DFT results

NaLiH2 (R-3m) | DFT-HSE06 | calculated min. direct gap 5.22 eV | calculated band gap in the presence of spin-orbit coupling 5.15 eV
rhombohedral Na2SrPbBr6 (R3, #146) | DFT-HSE06 | calculated min. direct gap 4.83 eV | calculated band gap in the presence of spin-orbit coupling 4.02 eV | calculated Eg^dir (with SOC) 4.08 eV
cubic yttrium oxide | DFT-PBE | calculated min. direct gap 4.16 eV; vs lab value: band gap = 5.6 eV (approximate value)
triclinic Hf4TeO11 (P-1, #2) | DFT-HSE06 | calculated min. direct gap 4.23 eV | density ρ 7.16 g cm⁻³
rhombohedral Na2LiAcBr6 (R3, #146) | DFT-HSE06 | calculated min. direct gap 5.78 eV | calculated band gap in the presence of spin-orbit coupling 5.61 eV | calculated Eg^dir (with SOC) 5.61 eV
C10H14CuN2O6Se (P-1) | DFT-HSE06 | calculated min. direct gap 3.46 eV
orthorhombic Cu2SnSe2S (Cmc21, #36) | DFT-HSE06 | calculated min. direct gap 0.44 eV | calculated band gap in the presence of spin-orbit coupling 0.43 eV | calculated Eg^dir (with SOC) 0.43 eV
rhombohedral Ag6MgF8 (R-3, #148) | DFT-HSE06 | calculated min. direct gap 2.49 eV | calculated band gap in the presence of spin-orbit coupling 2.28 eV
trigonal Cu2CoCrO4 (P-3m1, #164) | DFT-HSE06 | calculated min. direct gap 2.61 eV
cubic La3In2Ga3O12 (Ia-3d, #230) | DFT-HSE06 | calculated min. direct gap 4.55 eV | calculated band gap in the presence of spin-orbit coupling 4.54 eV
tetragonal Ba4TiSb4 (P42/nmc, #137) | DFT-HSE06 | calculated min. direct gap 1.12 eV | calculated band gap in the presence of spin-orbit coupling 0.92 eV | calculated Eg^dir (with SOC) 0.95 eV
orthorhombic SiH2 (Cmcm, #63) | DFT-HSE06 | calculated min. direct gap 4.09 eV | density ρ 0.89 g cm⁻³ | signed distance to the hull of all other phases (positive above) 30 meV per atom
monoclinic V2O3(SeO4)2 (C2/c, #15) | DFT-HSE06 | calculated min. direct gap 3.74 eV | calculated band gap in the presence of spin-orbit coupling 3.74 eV
monoclinic Li3Sc2US6 (C2/m, #12) | DFT-HSE06 | calculated min. direct gap 0.62 eV
Cs2AgAmBr6 (Fm-3m) | DFT-HSE06 | calculated min. direct gap 2.01 eV
MgInGaTe4 (I-4) | DFT-HSE06 | calculated min. direct gap 2.16 eV | calculated band gap in the presence of spin-orbit coupling 1.85 eV | calculated Eg^dir (with SOC) 1.85 eV
monoclinic NaCa2YCl8 (P2/m, #10) | DFT-HSE06 | calculated min. direct gap 6.31 eV | calculated band gap in the presence of spin-orbit coupling 6.22 eV
KTl2BiBr6 (R3) | DFT-HSE06 | calculated min. direct gap 3.96 eV | calculated band gap in the presence of spin-orbit coupling 3.05 eV | calculated Eg^dir (with SOC) 3.08 eV
tetragonal FeTaMoO6 (P42nm, #102) | DFT-HSE06 | calculated min. direct gap 1.39 eV
tetragonal ZnFeGeO4 (P4122, #91) | DFT-HSE06 | calculated min. direct gap 2.18 eV
cubic Na3AlP3O9N (P213, #198) | DFT-HSE06 | calculated min. direct gap 6.94 eV | calculated band gap in the presence of spin-orbit coupling 6.92 eV
monoclinic Sr3Be2O5 (P21/c, #14) | DFT-HSE06 | calculated min. direct gap 5.52 eV | calculated band gap in the presence of spin-orbit coupling 5.45 eV
cubic lutetium oxide | DFT-HSE06 | calculated min. direct gap 5.32 eV; vs lab value: band gap = 5.79 eV (optical spectra)
monoclinic Na2BiAsTe4 (P2/m, #10) | DFT-HSE06 | calculated min. direct gap 1.52 eV | calculated band gap in the presence of spin-orbit coupling 0.89 eV | calculated Eg^dir (with SOC) 1.05 eV
tetragonal CuBe2BSe4 (I-42m, #121) | DFT-r2SCAN | calculated min. direct gap 2.46 eV
monoclinic CoS (cobalt(II) sulfide) (C2/m, #12) | DFT-HSE06 | calculated min. direct gap 1.41 eV
monoclinic C6H8Cl4N4Pt (C2/c, #15) | DFT-HSE06 | calculated min. direct gap 3.25 eV | calculated band gap in the presence of spin-orbit coupling 3.30 eV | calculated Eg^dir (with SOC) 3.30 eV
Sc2OSe2 (C2/m) | DFT-HSE06 | calculated min. direct gap 2.48 eV | calculated band gap in the presence of spin-orbit coupling 1.89 eV
monoclinic SbOCl (antimony oxychloride) (C2/m, #12) | DFT-HSE06 | calculated min. direct gap 4.02 eV | calculated band gap in the presence of spin-orbit coupling 3.90 eV | calculated Eg^dir (with SOC) 3.99 eV
monoclinic Li2CrO3 (C2/m, #12) | r2SCAN+U | calculated min. direct gap 0.91 eV
orthorhombic GaO (gallium monoxide) (Imm2, #44) | GW (G0W0 from r2SCAN) | calculated min. direct gap 3.54 eV | QP weight at the VBM 0.78 | renormalisation factor Z at the conduction-band minimum 0.82 | calculated band gap in the presence of spin-orbit coupling 3.54 eV | calculated Eg^dir (with SOC) 3.54 eV
M'-type yttrium tantalate | DFT-HSE06 | calculated min. direct gap 6.15 eV | density ρ 7.53 g cm⁻³ | signed distance to the hull of all other phases (positive above) -61 meV per atom; vs lab value: YTaO4 (C2/c): band gap = 5.0 eV (transmittance); YTaO4 (M' monoclinic, P2/c): density = 7.55 g/cm³ (lightly doped phosphor)